Calculations on C49 titanium disilicide (spin-orbit: if heavy) with r2SCAN with the coupling to phonons yield a γ (r2SCAN, with SOC correction if any) of 2.15 mJ/(mol K²). In experiments on TiSi2 (Fddd), the Sommerfeld coefficient is 3.36 mJ/(mol K²) (from 1.6 to 22 K, from the heat capacity, on a single crystal).
Calculations on platinum (Pt) (Fm-3m, #225) with Eliashberg theory (on r2SCAN's linear response, with PBEsol's spin-orbit correction) yield a γ (r2SCAN, with SOC correction if any) of 6.33 mJ/(mol K²), a r2SCAN superconducting critical temperature from the anisotropic Eliashberg equations with any spin–orbit coupling (SOC) correction applied of 1.8 K, an EPC constant λ of 0.574, a Tc (iso. Eliashberg, r2SCAN, incl. any SOC correction) of 1.4 K, a r2SCAN London penetration depth λL in the clean limit, including any SOC correction of 33 nm and a clean-limit coherence length (r2SCAN, with any SOC correction) of 270 nm. Measurements on Pt (Fm-3m) find a Sommerfeld coefficient of 6.7 mJ/(mol K²) (calorimetry) and an electron–phonon coupling constant of 0.6 (empirical, from tunnelling, Tc and specific heat).
Calculations on A15 Nb3Si with r2SCAN with the coupling to phonons yield a γ (r2SCAN, with SOC correction if any) of 29.39 mJ/(mol K²). In the lab, it shows a Sommerfeld coefficient of 24 mJ/(mol K²) (A15).
With Eliashberg theory (on r2SCAN's linear response, with PBEsol's spin-orbit correction), we obtain for C40 TaSi2 (P6422) a γ (r2SCAN, with SOC correction if any) of 3.15 mJ/(mol K²), a r2SCAN superconducting critical temperature from the anisotropic Eliashberg equations with any spin–orbit coupling (SOC) correction applied of 0.5 K, an EPC constant λ of 0.40, an isotropic Migdal–Eliashberg critical temperature of 0.4 K, a r2SCAN London penetration depth λL in the clean limit, including any SOC correction of 64 nm and a clean-limit coherence length (r2SCAN, with any SOC correction) of 1079 nm. In the lab, it shows a Sommerfeld coefficient of 3.21 mJ/(mol K²) (low-temperature specific heat) and a superconducting temperature of 0.353 K.
Calculations on W (Pm-3n) with Eliashberg theory (on r2SCAN's linear response, with PBEsol's spin-orbit correction) yield a γ (r2SCAN, with SOC correction if any) of 0.84 mJ/(mol K²), a r2SCAN superconducting critical temperature from the anisotropic Eliashberg equations with any spin–orbit coupling (SOC) correction applied of 0.0 K, an EPC constant λ of 0.25, a Tc (iso. Eliashberg, r2SCAN, incl. any SOC correction) of 0.0 K, a λ⟨ω²⟩ (r2SCAN, with any SOC correction) of 94 meV² and a logarithmic average phonon frequency ω_log in r2SCAN, including any spin-orbit correction of 18.0 meV. As measured, W (Im-3m) has an electron–phonon coupling constant of 0.29 (empirical value). As measured, W (bcc, Im-3m) has a Sommerfeld coefficient of 0.9 mJ/(mol K²).